DFT (PBEsol) gives AlZn2Au3 in #65 a volume of 15 Å³ per atom.

PET-OMAD-S (machine-learned potential) gives ordered In0.8Al0.2P0.8As0.2 in #44 (+1.5% equibiaxial strain in (010)) a volume of 25 Å³ per atom.

MACE-MPA-0 (machine-learned potential) predicts that In2CuAsSe2 in #119 (+3% equibiaxial strain in (001)) has a volume of 27 Å³ per atom.

DFT (r2SCAN) predicts that Al7Pt4Y3 in #12 has a volume of 18 Å³ per atom.

DFT (r2SCAN) predicts that BaGa2B2O7 in Cmcm has a volume of 12 Å³ per atom. Measurements on BaGa2B2O7 (Cmcm) find a volume of 12.36 Å³/atom (diffraction).

hybrid DFT (HSE06) predicts that scheelite-type LuVO4 in I41/a has a volume of 11 Å³ per atom. Experimentally, LuVO4 (I41/amd) has a volume of 12.80 Å³/atom (298 K, diffraction).

rev-vdW-DF2 gives GeAs2Te4 in #166 (+1% [11-20] uniaxial strain) a volume of 28 Å³ per atom.

MACE-MPA-0 (machine-learned potential) predicts that Ba2CaRuSe6 in I4/m has a volume of 28 Å³ per atom.

hybrid DFT (HSE06) predicts that In3Cu2Ag4Au3 in #156 has a volume of 18 Å³ per atom.

r2SCAN+rVV10 gives Hg3ZrSe2Br6 in P21/c a volume of 30 Å³ per atom. Experiment gives it a volume of 29.88 Å³/atom (diffraction).

DFT (PBEsol) predicts that Zn2Mg in #15 has a volume of 16 Å³ per atom. In experiments on Zn2Mg (P63/mmc), the volume is 16.23 Å³/atom (diffraction).

DFT (r2SCAN) gives AgInB2F8 in #147 a volume of 15 Å³ per atom.